Simulation summary

- Bi4Se4I3Br (space group Cm): PET-OMat-S+D3(BJ) (machine-learned potential) cell volume per atom 33.9 Å³/atom
- Mn2Au2Te (space group P4/nmm): r2SCAN+rVV10 cell volume per atom 21.6 Å³/atom
- A15 Nb3Pb (space group Pm-3n): HSE06 cell volume per atom 18.9 Å³/atom [experiment: volume = 18.96 Å³/atom (diffraction)]
- rhombohedral Ag1 La1 Ni1 Zn1 (space group No. 160): PET-OMat-S (machine-learned potential) cell volume per atom 20.6 Å³/atom
- orthorhombic Ag4 Al7 Ca1 La2 (space group No. 71): r²SCAN cell volume per atom 20.9 Å³/atom
- monoclinic Cu1 La1 Mg1 S3 (space group No. 11): r²SCAN cell volume per atom 20.3 Å³/atom
- wurtzite CdSe (space group P63mc): r²SCAN cell volume per atom 28.9 Å³/atom [experiment: volume = 28.05 Å³/atom (diffraction)]
- orthorhombic ordered Sr0.5Ca0.5Ge2 (space group No. 71): r²SCAN cell volume per atom 24.6 Å³/atom